Computed values

We ran r2SCAN meta-GGA on Ti2Ga (I4/mmm, no. 139) and found that its lattice constant a is 3.186 Å and its lattice constant c is 9.556 Å.
When Cd2O(OH)F (C2/m, no. 12) is calculated with r2SCAN+rVV10, the net moment is 0.00 μB/atom.
When ZrPdSi (Pnma) is calculated with r2SCAN with spin–orbit coupling (remark: The undoped crystal's own electrons and holes change the coefficient by 10 μV/K or more up to 10²¹ per cm³ at 300 K, up to 10²¹ at 600 K and up to 10²¹ at 900 K, and the second set's often at heavier doping and lower temperature too. Those values, of which some even have their sign reversed, hang on the overlap, and on giving electrons and holes the same relaxation time. HSE06 gives these bands no gap), the undoped carriers of each sign (300 K) is 1.4e+20 per cm³, the undoped carriers of each sign (600 K) is 2.3e+20 per cm³ and the undoped carriers of each sign (900 K) is 4.1e+20 per cm³.
We ran r2SCAN+rVV10 and r2SCAN on AgMg2GaSe4 (I-42m, no. 121) and found that its elastic constant (C11) is 71.0 GPa, its elastic constant (C12) is 49.3 GPa, its elastic constant (C13) is 48.3 GPa, its elastic constant (C33) is 63.8 GPa, its elastic constant (C44) is 23.9 GPa and its elastic constant (C66) is 25.6 GPa.
When TiNbPt14 (P-1, no. 2) is calculated with r2SCAN meta-GGA, the volume is 15.3 Å³/atom.
We ran r2SCAN with spin–orbit coupling on CuAuAl2Te4 (I-4, no. 82) and found that its undoped conductivity over relaxation time (a, 600 K) is 3.9e-05 ×10¹⁸ per Ω m s, its undoped conductivity over relaxation time (a, 900 K) is 0.0033 ×10¹⁸ per Ω m s, its undoped conductivity over relaxation time (c, 600 K) is 3.7e-05 ×10¹⁸ per Ω m s and its undoped conductivity over relaxation time (c, 900 K) is 0.0032 ×10¹⁸ per Ω m s.
When a self-trapped electron in MgBe2Te3 (Cc) is calculated with r2SCAN+rVV10 (remark: no self-trapped carrier was found), the trapping energy is 0.00 eV.
When MnPO3F·2H2O (P-1, no. 2) is calculated with r2SCAN+U+rVV10, the mean spins with what they induce (Mn) is 5 μB.
When beta-acetonitrile (C2H3N) (uniaxial strain ε = +3% along [010]) is calculated with rVV10, the energy relative to the unstrained cell is 0.455 meV/atom and the uniaxial stress, positive in tension is 0.496 GPa.
When a pair made of a vacancy on the boron sublattice and silicon replacing boron (V_B–Si_B) in BN (F-43m, no. 216) is calculated with HSE06 hybrid DFT, the net spin moment (charge 0) is 2 μB, the net spin moment (charge -1) is 1 μB and the net spin moment (charge -2) is 0 μB.
When AgAlTeS(11-1) (Cc, no. 9) (Te termination above Al, from the bulk band edges) is calculated with HSE06 hybrid DFT, the surface electron affinity is 3.69 eV.
When W3Al (P4/mmm, no. 123) (cell parameters taken from Nb3Al) is calculated with r2SCAN meta-GGA, the mean distance to the nearest neighbour is 2.835 Å and the mean distance from the W site to its 14 nearest neighbours is 3.022 Å.
We ran r2SCAN meta-GGA on YSc2Hf3N6 (C2/m, no. 12) and found that its volume is 12.0 Å³/atom.
When TiNbZnSn (Pmmm, no. 47) is calculated with r2SCAN meta-GGA, the quadrupole coupling size (Nb) is 41.5 MHz, the highest NQR line (Nb) is 6.47 MHz, the field gradient Vzz (Zn) is -6.75 ×10²¹ V/m², the field gradient's asymmetry (Zn) is 0.11, the quadrupole coupling size (Zn) is 19.9 MHz and the highest NQR line (Zn) is 5.96 MHz.
When YHf2N3 (P-3m1, no. 164) is calculated with r2SCAN meta-GGA, the shear modulus is 170 GPa and the Young's modulus is 412 GPa.
We ran r2SCAN meta-GGA on CaSc2ZrO6 (R3, no. 146) and found that its lowest optical phonon at the zone centre (negative if imaginary) is 176.1 cm⁻¹, its mean electronic relative permittivity is 4.173, its long-wavelength refractive index (mean over directions) is 2.043 and its birefringence (extraordinary less ordinary index) is -0.067.
When Cs3AlAs2 (P21/c, no. 14) is calculated with r2SCAN+rVV10, the hole mass (along c) is 4.7 m_e and the hole mass (along b) is 5.3 m_e.
When ordered Hf0.5Zr0.5 (P-6m2, no. 187) (+3% biaxial strain parallel to (0001)) is calculated with DFT (PBEsol), the lowest optical phonon at the zone centre (negative if imaginary) is 86.64 cm⁻¹.
When Cs3YF7 (Cm, no. 8) is calculated with r2SCAN shifted to the HSE06 gap, the refractive index at 589 nm (at 24° from c) is 1.47, the refractive index at 589 nm (at 66° from a) is 1.50 and the refractive index at 589 nm (along b) is 1.59.
When Ba3LaInS6 (R-3c, no. 167) is calculated with r2SCAN+rVV10, the rms displacement along one axis at 0 K (Ba) is 0.040 Å, the rms displacement along one axis at 0 K (La) is 0.036 Å, the rms displacement along one axis at 0 K (In) is 0.038 Å and the rms displacement along one axis at 0 K (S) is 0.054 Å.
When inverse spinel NiGa2O4 (P4122, no. 91) is calculated with HSE06 hybrid DFT, the calculated least direct gap is 3.70 eV. Experiment gives NiGa2O4 (alloy, Fd-3m) a band gap of 3.8 eV (film, spectroscopic ellipsometry).
We ran r2SCAN meta-GGA on CrPd14Te (P4/mmm, no. 123) and found that its volume is 15.2 Å³/atom.
When MgZr2Ga (P4/mmm, no. 123) is calculated with r2SCAN meta-GGA, the colour CIELAB (L*) is 76, the colour CIELAB (a*) is 1, the colour CIELAB (b*) is 0.00 and the colour CIELAB (C*) is 1.
When Ni20Ga3B6 (Fm-3m, no. 225) is calculated with r2SCAN meta-GGA, the shear modulus is 89 GPa and the Young's modulus is 238 GPa.
When electrons in Ba2LuTaO6 (Fm-3m) is calculated with r2SCAN with spin–orbit coupling, the highest power factor over relaxation time (with a coefficient of at least 100 microvolt per K, 300 K) is 15 ×10¹⁰ W/(m K² s).
When MgMn2O4 (Cm, no. 8) is calculated with r2SCAN+U shifted to the HSE06 gap, the calculated onset above band gap is 0.29 eV, the onset of direct absorption at 10 per μm is 3.09 eV, the direct absorption at 589 nm is 0.00 per μm and the efficiency of an ideal solar cell 0.5 μm thick by direct absorption is 12.6 %.
We ran r2SCAN+U on YMnTeO6 (C2/c) (at 600 K) and found that its cubic forces at classical thermal displacements percent of harmonic is 19, its four phonon percent of heat carrying phonons scattering is 6 and its tunnelling percent of conductivity is 14.
We ran DFT-LDA on ordered Ga0.75Al0.25N (Cm, no. 8) and found that its volume is 11.0 Å³/atom.
We ran r2SCAN+rVV10 on K4SnSe4 (Pnma, no. 62) and found that its bulk modulus is 17 GPa.
When Mn2FeNi (I-4m2, no. 119) is calculated with r2SCAN meta-GGA, the magnetisation is 0.67 T and the spin polarisation at Fermi level is -38 %.
We ran r2SCAN meta-GGA on MoFeNiPt (I-4m2) and found that its field gradient Vzz (Ni) is -1.60 ×10²¹ V/m², its field gradient's asymmetry (Ni) is 0.00, its quadrupole coupling size (Ni) is 6.27 MHz and its highest NQR line (Ni) is 3.13 MHz.
We ran r2SCAN meta-GGA on ZnNbF6 (P312, no. 149) and found that its electrons per atom (filled shells, Zn 3d) is 10, its band centre from the valence band top (filled shells, Zn 3d) is -6.77 eV, its electrons per atom (filled shells, Nb 4d) is 2.5, its band centre from the valence band top (filled shells, Nb 4d) is -5.59 eV, its electrons per atom (filled shells, F 2p) is 5.6 and its band centre from the valence band top (filled shells, F 2p) is -6.70 eV.